First-principles data

tetragonal MgAg6In in P4/mmm by r2SCAN => unscreened intraband plasma energy 7.64 eV, lowest principal unscreened plasma frequency 7.52 eV, localized surface plasmon resonance quality factor −ε1/ε2 at 633 nm 1.6, absorptance averaged over the solar spectrum in the opaque limit 17 %, light transmittance τv of a 10 nm layer 38 %, energy width ΔE of the hyperbolic window 0.00 eV
orthorhombic ordered Hg0.5Zn0.5Se in Pna21, p-type conduction by HSE06+SOC => thermoelectric power (TEP) at 300 K with doping of 1e+18 per cubic centimetre 467 μV K⁻¹, thermoelectric power (TEP) at 300 K with doping of 1e+19 per cubic centimetre 280 μV K⁻¹, thermoelectric power (TEP) at 300 K with doping of 1e+20 per cubic centimetre 125 μV K⁻¹, thermoelectric power (TEP) at 300 K with doping of 1e+21 per cubic centimetre 39 μV K⁻¹
La2AlSi in Pmc21 by r2SCAN => electric field gradient (EFG) Vzz at aluminum nuclei 1.22 ×10²¹ V/m², electric field gradient asymmetry η at the aluminum nucleus 0.92, unsigned quadrupole coupling constant (QCC) of Al 4.33 MHz, electric field gradient (EFG) Vzz at silicon nuclei -1.26 ×10²¹ V/m², electric field gradient asymmetry η at the silicon nucleus 0.72
hexagonal Zr2Ta3Ru in P63/mmc, Ru-99 Moessbauer spectrometry by r2SCAN => Ru isomer shift δ (vs. Ru metal) 0.23 mm/s, Ru quadrupole coupling constant 0.38 mm/s, electric field gradient (EFG) Vzz at ruthenium nuclei 4.94 ×10²¹ V/m², electric field gradient asymmetry η at the ruthenium nucleus 0.00
CsCl-type SmRh(110)/orthorhombic Ba3P4(010) by r2SCAN+rVV10 (remark: this method failed a lab check: work of separation) => interface separation energy 1.27 J/m²
Pt5Ga in Cmmm by PBEsol => compression modulus 261 GPa
10H-zinc(II) sulfide, point defect F_S, 2b site (1/3, 2/3, 0.18), under the growth conditions most favorable for the defect by r2SCAN with HSE06 band edges (remark: further charges may be stable) => E_form (EF at midgap) 0.97 eV
hexagonal DyCd2 in P6/mmm by r2SCAN => absorption cross section per particle volume (C_abs/V) for a small sphere immersed in water, 400 to 700 nm 21 μm²/μm³, absorption cross section per particle volume (C_abs/V) for a small sphere immersed in water, 700 to 1350 nm 6.7 μm²/μm³
BaPd4Bi2 in I4/mcm by r2SCAN => ε″ (interband, 3 eV) 11, ε″ (interband, 5 eV) 7.0
VH2 on GaN(0001) by r2SCAN => energy per unit interface area 1.48 J/m²
tetragonal HfAu in P4/nmm by r2SCAN => ħω_ph at 50% of cumulative ρ(77 K) 10 meV
tetragonal V4Ru5Ga in P4/mmm by r2SCAN => ε″ (interband, 0.5 eV) 73, ε″ (interband, 0.75 eV) 44, ε″ (interband, 1 eV) 30, ε″ (interband, 1.25 eV) 29, ε″ (interband, 1.5 eV) 39, ε″ (interband, 2 eV) 38
Cs3Rb3Cl2Br4 in C2 by HSE12 => compression modulus 12 GPa
monoclinic C12H13NOS in P21 by r2SCAN+rVV10 => dE_g/dP -41.2 meV/GPa, theoretical band-gap deformation potential dE_g/d ln V 0.41 eV, theoretical dE_g^dir/d ln V 0.58 eV, bulk modulus −V(∂P/∂V) 10.0 GPa
NaScTe2 in R-3m by HSE06 => theoretical energy band gap 1.41 eV [experiment: band gap 1.2 eV (powder, optical absorption)]
orthorhombic La3Pt4P4 in Immm by r2SCAN => average volume of lanthanum atoms by Bader partitioning 20.4 Å^3, average volume of platinum atoms by Bader partitioning 21.1 Å^3, average volume of phosphorus atoms by Bader partitioning 17.6 Å^3
NaAgZnF4 in Imma, Al on Zn's site, in the growth that favours it most by r2SCAN with HSE06 band edges (remark: further charges may be stable) => E_form (EF at midgap) 1.16 eV
monoclinic Rb2KPuCl6 in P21/c by r2SCAN+U => Rb 4p electron count per atom (filled states) 6.0, centre of gravity of the occupied Rb 4p states with respect to the top of the valence band -10.18 eV, K 3p electron count per atom (filled states) 6.0, centre of gravity of the occupied K 3p states with respect to the top of the valence band -12.77 eV, Pu 6d electron count per atom (filled states) 1.8, Pu 5f electron count per atom (filled states) 5.2
monoclinic Ag5Pd2In5(SO4)12 in P2/m by HSE06 => formation enthalpy -1.28 eV per atom
CsSrCO3F in P-6m2, -2% biaxial strain in the (11-20) plane by HSE06 => CBM effective mass 0.52 m_e
Y2ZnGa3 in Pmm2 by r2SCAN => energy width ΔE of the hyperbolic window 0.00 eV, mean imaginary dielectric constant ε₂ due to interband transitions at wavelengths of 800 to 2500 nm 18
fergusonite thulium orthoniobate by r2SCAN (remark: 4f levels left out) => dE_g/dP -1.9 meV/GPa, theoretical band-gap deformation potential dE_g/d ln V 0.31 eV, theoretical dE_g^dir/d ln V -0.95 eV, bulk modulus −V(∂P/∂V) 162 GPa
hexagonal MgNi3Si2 in P63/mmc by r2SCAN => compression modulus 136 GPa
hexagonal SmMn6Ge6 in P6/mmm by r2SCAN => compression modulus 128 GPa
BaMnPoO6 in P312 by r2SCAN => E above hull 47 meV atom⁻¹, cohesive energy (E_coh) 4.51 eV per atom, ρ_calc 5.94 g/cm^3, formation enthalpy with spin-orbit coupling -1.710 eV per atom
hexagonal LaYMg14 in P-6m2 by r2SCAN => real part of the dielectric function at 633 nm -20, imaginary relative permittivity (2nk) at 633 nm 15
tetragonal dysprosium chromate(V) in I41/amd, (100)-oriented surface, outermost layer O, subsurface DyCrO2 by r2SCAN => surface energy per unit area 0.61 J/m²
hexagonal Y3Mg3RhCuZn in P-6 by r2SCAN => unscreened plasma energy ħω_pl 3.6 eV, ⟨v_F²⟩^(1/2) 0.38 ×10⁶ m/s, D(EF) including both spins 0.76 per eV per atom, electron-phonon coupling strength 0.45, transport e-ph coupling strength (λtr) 0.48, phonon energy at which the cumulative transport electron-phonon coupling reaches half its total 13 meV
orthorhombic Sr3GeO in Imma by OFR2 => V/N 25.2 Å3/atom [experiment: Sr3GeO (Pnma): volume 25.73 Å³/atom (diffraction)]
trigonal NaFeGaH6 in P312 by r2SCAN => CBM effective mass 1.10 m_e
orthorhombic La2Ga3Sn3 in Pmmm by r2SCAN => V/N 24.9 Å3/atom
MgAg2TiS4 in I-4 by PBEsol => C33 75.64 GPa, C44 13.90 GPa, Hill-averaged Poisson ratio 0.415, vL (polycrystal) 4.551 km s⁻¹, isotropic aggregate VS 1.730 km s⁻¹, Debye temperature (elastic) 208.6 K